DFT results

Cd(0001)/Ta₂C(0001) interface by r²SCAN+rVV10 -> work of separation 2.78 J/m², work of adhesion (at most twice the metal's surface energy) 0.919 J/m², contact angle 0 degrees, spacing 2.44 Å
IrSbAs (space group P2₁/c), O_As by r²SCAN with HSE06 band edges -> transition level above valence band (+1/-1) 0.63 eV, transition level below conduction band (+1/-1) 0.65 eV
InZnF₃ (space group Cmcm) by r²SCAN+rVV10 shifted to the HSE06 gap -> electronic permittivity 31.4, birefringence at long wavelengths 7.427, birefringence at 589 nm 1.748, onset of direct absorption at 1 per μm 0.61 eV, calculated onset above band gap 0.01 eV
YCuSeS (space group P3m1) by r²SCAN+SOC -> r2SCAN gap with the coupling 1.45 eV
CaTi₄P₆O₂₄ (space group R3̄), holes in the valence band by r²SCAN+SOC (remark: The holes are so heavy that they may hop rather than move in bands, which the calculation assumes) -> Seebeck coefficient at 900 K (doping 1e+18 per cm³) 844 μV/K, Seebeck coefficient at 900 K (doping 1e+19 per cm³) 645 μV/K, Seebeck coefficient at 900 K (doping 1e+20 per cm³) 447 μV/K, Seebeck coefficient at 900 K (doping 1e+21 per cm³) 246 μV/K
MgNa₂Si (space group P6₃/mmc), temperature: 600, bands: hse06, carriers: holes, doping: 19 by perturbation theory (r²SCAN) -> electronic permittivity, as AMSET was given it 13.6
GaCr (space group Pm3̄m), +1.6% uniaxial strain along [111] by PBEsol+DMFT -> largest lasting moment of a d shell in the paramagnet 2.923 μB, largest instantaneous moment of a d shell 3.327 μB
Bi₂OSe₂ (space group C2/m) by HISS -> calculated smallest direct gap 1.717 eV
RbGeBr₃ (space group R3m) by r²SCAN+rVV10 -> gap slope with pressure -540 meV/GPa, calculated gap slope with log volume 7.53 eV, calculated least direct gap slope with log volume 7.53 eV, hydrostatic bulk modulus 13.9 GPa
SnCdLi₂ (space group Fm3̄m) by r2SCAN meta-GGA (remark: metallic, and in good metals electrons carry most of the heat) -> electronic thermal conductivity by Wiedemann Franz at 300 K 28 W/(m K), bulk over shear modulus 2.34, longitudinal sound speed 3.39 km/s, transverse sound speed 1.77 km/s, mean sound speed 1.98 km/s, Debye temperature 222 K, minimum lattice thermal conductivity 0.55 W/(m K)
Fe₂RbSe₃ (space group Cmcm), at 600 K by r²SCAN+rVV10 -> median speed (heat carriers along the worst direction) 1.1 km/s, median lifetime (heat carriers along the worst direction) 4.6 ps
rutile SnO2 (space group P42/mnm), interstitial Li by HSE06 hybrid DFT -> transition level below conduction band (+1/0) 0.03 eV
InHg₂AgSe₄ (space group Cm) by HSE06+SOC -> mean electron effective mass 0.06 electron masses
Al₂TaTi₃C₂ (space group P3m1) by r2SCAN meta-GGA -> electron phonon coupling lambda 0.19, three lowest branches share of lambda 19 %, superconducting temperature 0.00 K, superconducting temperature anisotropic 0.00 K, Sommerfeld coefficient with phonon enhancement 7.1 mJ/(K² mol of formula units), states of both spins at Fermi level 0.32 per eV per atom
ordered Ga₀.₂Al₀.₈Sb (space group I4̄) by HSE06 hybrid DFT -> calculated band gap 1.69 eV [experiment: Ga0.2Al0.8Sb (alloy, F-43m): band gap = 1.49 eV (300 K, cast ingot, p-type 8.6e17 to 2.8e18 cm-3, optical)]
CdHg₂SeS₂ (space group Cmc2₁) by r²SCAN+rVV10 -> highest mode slope 7.4 cm-1/GPa, highest mode Gruneisen parameter 1.53, least Gruneisen parameter of modes from 50 cm-1 1.1, bulk modulus 59 GPa
V₂MgAg₂BaO₈ (space group P3̄), Vac_V by r²SCAN with HSE06 band edges -> transition level above valence band (0/-1) 1.97 eV, transition level below conduction band (0/-1) 2.45 eV, transition level above valence band (-1/-2) 2.23 eV, transition level below conduction band (-1/-2) 2.19 eV, transition level above valence band (-2/-3) 2.39 eV, transition level below conduction band (-2/-3) 2.04 eV
SnPb₂Mg₂S₅ (space group R3m), -2.4% uniaxial strain along [0001] by r2SCAN meta-GGA -> mean transverse strain 0.804 %
Ga₄ZnPt₃Ca₂ (space group P4̄m2) by r2SCAN meta-GGA -> states at the Fermi level per eV per atom of its element (Ca 3d) 0.40, states at the Fermi level per eV per atom of its element (Pt 5d) 0.29, states at the Fermi level per eV per atom of its element (Zn 3d) 0.015, states at the Fermi level per eV per atom of its element (Ga 4s) 0.058, states at the Fermi level per eV per atom of its element (Ga 4p) 0.52
Zn₂VTi₅ (space group I4/mmm) by r2SCAN meta-GGA -> interband ε2 (0.5 eV) 60, interband ε2 (0.75 eV) 42, interband ε2 (1 eV) 33, interband ε2 (1.25 eV) 26, interband ε2 (1.5 eV) 21, interband ε2 (2 eV) 20
SnCd₃SeTe₃ (space group R3m), on the lattice of Mg3SnSeTe3 by r2SCAN meta-GGA -> density of states within about 0.2 eV of the Fermi level 0.142 states/eV per atom
AlCr₂ZrC₂ (space group P6₃/mmc) by DFT (PBEsol) -> lowest optical phonon at the zone centre (negative if imaginary) 61.49 cm⁻¹
glassy ZrCu (atomic ratio Zr:Cu = 67:33) by r2SCAN meta-GGA (remark: a learned potential made the glass) -> harmonic heat capacity (100 K) 0.218 J/(g K), harmonic heat capacity (150 K) 0.259 J/(g K), harmonic heat capacity (200 K) 0.277 J/(g K), harmonic heat capacity (250 K) 0.286 J/(g K), harmonic heat capacity (300 K) 0.291 J/(g K), harmonic heat capacity (400 K) 0.297 J/(g K)
filled skutterudite Os₄LaSb₁₂ by r²SCANh -> Debye temperature 300 K [experiment: Debye temperature = 270 K (single crystal, calorimetric, relaxation calorimetry)]